V has a first ionization potential of 6.75 eV. The first ionization potential of Cr is 6.77 eV.